Calculated properties

When Ta2GaC MAX phase (P6_3/mmc) is calculated with PBE, the density of states within about 0.2 eV of the Fermi level is 0.396 states/eV per atom.

When zinc blende SnGe (+3% biaxial strain in the (001) plane) is calculated with WC, the density of states within about 0.2 eV of the Fermi level is 0.074 states/eV per atom, the energy relative to the unstrained cell is 12.14 meV/atom and the mean in-plane stress, positive in tension is 2.182 GPa.

When TiO (titanium oxide) (P6_3/mmc) is calculated with GFN1-xTB (tight binding), the density of states within about 0.2 eV of the Fermi level is 1.654 states/eV per atom and the mean Fermi velocity is 1.071 10⁵ m/s.

When alpha-Sc is calculated with LDA, the density of states within about 0.2 eV of the Fermi level is 1.839 states/eV per atom and the mean Fermi velocity is 2.585 10⁵ m/s.

We ran LDA on CaZn2Sb2 (calcium zinc antimonide) (P-3m1) (at 0.5 GPa) and found that its density of states within about 0.2 eV of the Fermi level is 0.046 states/eV per atom.

When Na (P6_3/mmc) is calculated with r²SCAN, the density of states within about 0.2 eV of the Fermi level is 0.454 states/eV per atom, the mean Fermi velocity is 10.96 10⁵ m/s, the shear modulus (Hill average) is 2.92 GPa, the Young's modulus (Hill average) is 7.77 GPa, the elastic constant C11 is 12.59 GPa and the elastic constant C12 is 7.75 GPa. When Na (bcc, Im-3m) is measured, the shear modulus is 2.53 GPa (298 K) and the Young's modulus is 6.8 GPa (298 K).

We ran PBEsol on Os (P63/mmc) (+0.75% shear strain between [0001] and [1-100]) and found that its density of states within about 0.2 eV of the Fermi level is 0.588 states/eV per atom, its mean Fermi velocity is 8.010 10⁵ m/s, its Drude plasma energy (mean over directions) is 8.588 eV, its resistivity times mean free path, ρλ (mean over directions) is 5.482 10⁻¹⁶ Ω m², its energy relative to the unstrained cell is 0.665 meV/atom and its shear stress is 2.047 GPa.

We ran PBE on KLaSi4 (potassium lanthanum silicide) (Pmmm) (+2% biaxial strain in the (100) plane) and found that its density of states within about 0.2 eV of the Fermi level is 0.428 states/eV per atom and its mean in-plane stress, positive in tension is 1.420 GPa.

When hexagonal close-packed Li (-3% uniaxial strain along [0001]) is calculated with revPBE+D3(BJ), the density of states within about 0.2 eV of the Fermi level is 0.458 states/eV per atom, the mean Fermi velocity is 7.550 10⁵ m/s, the Drude plasma energy (mean over directions) is 6.815 eV, the Drude plasma energy (in the basal plane) is 6.672 eV, the Drude plasma energy (along c) is 7.094 eV and the resistivity times mean free path, ρλ (mean over directions) is 8.833 10⁻¹⁶ Ω m². When unstrained Li (Im-3m) is measured, the plasma energy is 6.4 eV (by fitting optical data) and the plasma energy is 6.4 eV (Drude fit to optical data).

When L12 Pt3In (Pm-3m) (-0.5% biaxial strain in the (001) plane) is calculated with r²SCAN, the density of states within about 0.2 eV of the Fermi level is 0.707 states/eV per atom, the mean Fermi velocity is 4.203 10⁵ m/s, the Drude plasma energy (mean over directions) is 5.046 eV, the Drude plasma energy (in the basal plane) is 5.101 eV, the Drude plasma energy (along c) is 4.935 eV and the resistivity times mean free path, ρλ (mean over directions) is 9.510 10⁻¹⁶ Ω m².

We ran AM05 on B2 AuLu and found that its density of states within about 0.2 eV of the Fermi level is 0.473 states/eV per atom and its mean Fermi velocity is 7.325 10⁵ m/s.

We ran PBEsol on TaNb2 intermetallic (I4/mmm) and found that its density of states within about 0.2 eV of the Fermi level is 1.350 states/eV per atom, its mean Fermi velocity is 4.935 10⁵ m/s, its shear modulus (Hill average) is 47.30 GPa, its Young's modulus (Hill average) is 131.1 GPa, its elastic constant C11 is 279.9 GPa and its elastic constant C12 is 144.4 GPa.

When rock salt TaC (Fm-3m) (at 12 GPa) is calculated with LDA, the density of states within about 0.2 eV of the Fermi level is 0.298 states/eV per atom and the mean Fermi velocity is 9.889 10⁵ m/s.

We ran r²SCAN on B2 ZrRu (at 2 GPa) and found that its density of states within about 0.2 eV of the Fermi level is 0.257 states/eV per atom and its mean Fermi velocity is 7.554 10⁵ m/s.

When a 2D sheet of Cr2 S2 Se1 (two layers, parallel, S over Cr) is calculated with PBE+D3(BJ), the density of states within about 0.2 eV of the Fermi level is 0.684 states/eV per atom, the spin polarisation near the Fermi level is 12.78 % and the largest spin moment on one atom is 2.282 μB.

We ran PBEsol on TaVMoP3 (tantalum vanadium molybdenum phosphide) (P-6) and found that its density of states within about 0.2 eV of the Fermi level is 0.474 states/eV per atom, its shear modulus (Hill average) is 135.2 GPa, its Young's modulus (Hill average) is 334.4 GPa, its elastic constant C11 is 314.1 GPa, its elastic constant C12 is 109.8 GPa and its elastic constant C13 is 167.8 GPa.

We ran PBEsol on NbWCo4 intermetallic (F-43m) (+1.5% uniaxial strain along [001]) and found that its density of states within about 0.2 eV of the Fermi level is 1.684 states/eV per atom, its spin polarisation near the Fermi level is -8.09 %, its energy relative to the unstrained cell is 1.912 meV/atom and its uniaxial stress, positive in tension is 4.201 GPa.

When Ni3O2 (nickel oxide) (R-3m) is calculated with PBEsol, the density of states within about 0.2 eV of the Fermi level is 0.869 states/eV per atom, the shear modulus (Hill average) is 20.12 GPa, the Young's modulus (Hill average) is 56.60 GPa, the Poisson's ratio (Hill average) is 0.406, the longitudinal speed of sound in a polycrystal is 4.467 km/s and the transverse speed of sound in a polycrystal is 1.773 km/s.

We ran AM05 on TaNbC (tantalum niobium carbide) (P3m1) and found that its density of states within about 0.2 eV of the Fermi level is 0.300 states/eV per atom and its mean Fermi velocity is 3.456 10⁵ m/s.

When Ti2PtAl intermetallic (P3m1) (on the lattice of Ti2CuAl) is calculated with r²SCAN, the density of states within about 0.2 eV of the Fermi level is 0.654 states/eV per atom, the Drude plasma energy (mean over directions) is 3.858 eV, the Drude plasma energy (in the basal plane) is 4.573 eV, the Drude plasma energy (along c) is 1.679 eV, the resistivity times mean free path, ρλ (mean over directions) is 13.68 10⁻¹⁶ Ω m² and the resistivity times mean free path, ρλ (in the basal plane) is 9.872 10⁻¹⁶ Ω m².

When hcp Re (P63/mmc) (+2.4% biaxial strain in the (0001) plane, other dimensions held) is calculated with PBE, the density of states within about 0.2 eV of the Fermi level is 0.920 states/eV per atom, the mean Fermi velocity is 4.386 10⁵ m/s, the energy relative to the unstrained cell is 43.40 meV/atom and the mean in-plane stress, positive in tension is 18.06 GPa.

We ran LDA on rock salt NbC (at 2 GPa) and found that its density of states within about 0.2 eV of the Fermi level is 0.359 states/eV per atom and its mean Fermi velocity is 8.204 10⁵ m/s.

We ran r²SCAN on HfZrN2 (hafnium zirconium nitride) (P-6m2) and found that its density of states within about 0.2 eV of the Fermi level is 0.258 states/eV per atom, its mean Fermi velocity is 4.812 10⁵ m/s, its shear modulus (Hill average) is 159.7 GPa, its Young's modulus (Hill average) is 399.4 GPa, its elastic constant C11 is 523.6 GPa and its elastic constant C12 is 151.5 GPa.

When D022 VAl3 (I4/mmm) (+3% biaxial strain in the (001) plane, other dimensions held) is calculated with r²SCAN (remark: doubtful), the density of states within about 0.2 eV of the Fermi level is 0.175 states/eV per atom.